Within r2SCANh, copper(II) metasilicate in Cmcm is found to have a r2SCANh band gap of 3.09 eV and an Eg,dir − Eg (r2SCANh) of 0.24 eV. In experiments on CuSiO3 (dehydrated dioptase, R-3), the band gap is 3.52 eV (powder, 300 K, UV-VIS reflectance). Within DFT-r2SCAN, Ag10In6Ga in P-31m is found to have an EFG tensor eigenvalue Vzz for In of 6.33 ×10²¹ V/m², a quadrupole asymmetry parameter for indium of 0.18, an In quadrupolar coupling constant CQ (absolute value) of 118 MHz, a max. NQR freq. (In) of 19.7 MHz, an EFG tensor eigenvalue Vzz for Ga of 2.05 ×10²¹ V/m² and a quadrupole asymmetry parameter for gallium of 0.00. Within DFT-r2SCAN, Eu5(BO3)3Cl in C222_1 is found to have a shear modulus G of 26.7 GPa, a tensile modulus of 72.3 GPa, a lateral contraction ratio ν of 0.35, a ρ of 6.21 g cm⁻³, a B of 81.9 GPa and a universal anisotropy index (5G_V/GR + KV/KR − 6) of 0.92. TiV6Mn2 in C2/m was studied in DFT-r2SCAN, where its mean net atomic charge of Ti from Bader analysis equals 1.05 e, its mean net atomic charge of V from Bader analysis equals 0.21 e and its mean net atomic charge of Mn from Bader analysis equals -1.14 e. Within HSE12s, Mg3BN3 in P4/mmm (+1.5% uniaxial strain along [001]) is found to have a calculated lowest direct bandgap of 1.771 eV. BaV12S16 in Cm was studied in DFT-r2SCAN, where its effective density of states at the valence band edge at 300 K equals 1.9e+20 cm⁻³, its splitting between the top valence band and the next same-spin band equals 0.06 eV and its magnitude of the VBM offset between spin channels equals 0.03 eV. Within perturbation theory (r2SCAN), Ba2ZnN2 in I4/mmm is found to have a high-frequency dielectric constant used as input to AMSET of 6.4. Within DFT-r2SCAN, Ga4NP2Sb in R3m is found to have a lowest Γ-point phonon frequency excluding acoustic modes (imaginary reported as negative) of 45.23 cm^-1. Zr3SnN2 in P6_3/mmc was studied in DFT-r2SCAN, where its imaginary dielectric function ε2 (interband only) at 0.5 eV equals 44, its imaginary dielectric function ε2 (interband only) at 0.75 eV equals 47, its imaginary dielectric function ε2 (interband only) at 1 eV equals 38, its imaginary dielectric function ε2 (interband only) at 1.25 eV equals 35, its imaginary dielectric function ε2 (interband only) at 1.5 eV equals 39 and its imaginary dielectric function ε2 (interband only) at 2 eV equals 27. Within DFT-r2SCAN, Sc7Cu2Te2 in Imm2 is found to have a Sc–Cu nearest-neighbor distance of 2.65 Å and a Sc–Te nearest-neighbor distance of 2.94 Å. Within DFT-HSE06, Bi_Ge (next to 5 Ge, 2 Nb and 3 Ta) in TaNb2Ge6 in C222 (x_Bi = 4.17%) is found to have a density of states within about 0.4 eV of the Fermi energy of 0.283 states/eV per atom. C6H2O2Cl4·3H2O in P-1 was studied in r2SCAN+rVV10, where its energy separation between the two highest valence bands equals 0.39 eV.